DFT results

formula; space group; system; functional; remark; result; observed
SbP2O6F2; P-3; -; r2SCAN+rVV10; -; m_h* (ab plane) 12 m0; -
P2S3; P2/c; -; r2SCAN+rVV10; -; "crystallographic density D_x 2.31 g cm⁻³; signed distance to the hull of all other phases (positive above) 29 meV atom⁻¹; atomization energy per atom 3.45 eV per atom"; -
La2Pd4AuGe3; P-4m2; -; r²SCAN; -; "La 5d partial density of states at the Fermi level per eV per La atom 0.79; La 4f partial density of states at the Fermi level per eV per La atom 0.093; Pd 4d partial density of states at the Fermi level per eV per Pd atom 0.31; Au 5d partial density of states at the Fermi level per eV per Au atom 0.15; Ge 4s partial density of states at the Fermi level per eV per Ge atom 0.051; Ge 4p partial density of states at the Fermi level per eV per Ge atom 0.64"; -
Au3Sn2Bi2 (110); C2/m; slab thickness = 4.0 Å; HISS; doubtful; density of states within about 0.2 eV of the Fermi energy 0.297 states/eV per atom; -
rhombohedral MnTiO3(01-12)/monoclinic AlGa3N4(010) [wurtzite (11-20)]; -; -; r2SCAN+rVV10; -; "ideal work of separation 2.75 J/m^2; shortest film–substrate distance 1.83 Å; interface dipole Δ -0.41 eV"; -
Na2AgPbCl8; P-1; -; HSE; -; "max abs(m) in Ag atomic spheres 0.42 μB; max abs(m) in Cl atomic spheres 0.12 μB"; -
SrVO2(SeO3)F; Pbca; N dopant on an O site, multiplicity 8, Wyckoff letter c, fractional position 0.23, 0.04, 0.06; HSE; further charges may be stable; "transition level ε(+/0) measured from the VBM 2.14 eV; donor ionization energy (+/0) 2.35 eV; acceptor ionization energy (0/−) 2.21 eV; transition level ε(0/−) measured down from the CBM 2.27 eV"; -
Rb8O3Cl2; C2/m; -; HSE; -; "calculated min. direct gap 1.96 eV; calculated fundamental gap including spin–orbit effects 1.92 eV"; -
Cs2RbGdF6; Fm-3m; -; r²SCAN; -; Gd magnetic moment 6.83 μB; -
SrB4S7; Pmn21; -; r2SCAN shifted to the HSE06 gap; -; "E_onset (direct absorption, α = 1/μm) 4.12 eV; calculated excess of the optical onset over the energy gap 0.25 eV; E_onset (direct absorption, α = 10/μm) 4.38 eV; α_direct at λ = 589 nm 0.00 per μm; ideal solar cell efficiency for a 0.5 μm thick absorber with direct absorption only 0.0 %"; -
Fe2Se3S; Pm; (001) surface, ending in Se over Fe and S, from the bulk band edges; r²SCAN; -; valence band maximum below the vacuum level 5.1 eV; -
Sr3BPO3; P63/mmc; -; r2SCAN+D3(BJ); -; volume per atom 19 Å^3/atom; volume 19.02 Å³/atom (diffraction)
Cs3Au2I; Immm; -; r²SCAN; -; lowest q = 0 optical phonon frequency ν_opt (minus sign if imaginary) 25.20 cm-1; -
BaNb2F12; P1; -; r²SCAN; -; "C45 -2.0 GPa; C46 0.3 GPa; C56 -0.1 GPa"; -
PbSi5Ge6; P3m1; at a pressure of 1 GPa; DFT-LDA; -; density of states within about 0.4 eV of the Fermi energy 0.167 states/eV per atom; -
NiRh3; I4/mmm; -; r²SCAN; -; "average partial charge on nickel by Bader partitioning 0.25 e; average partial charge on rhodium by Bader partitioning -0.08 e"; -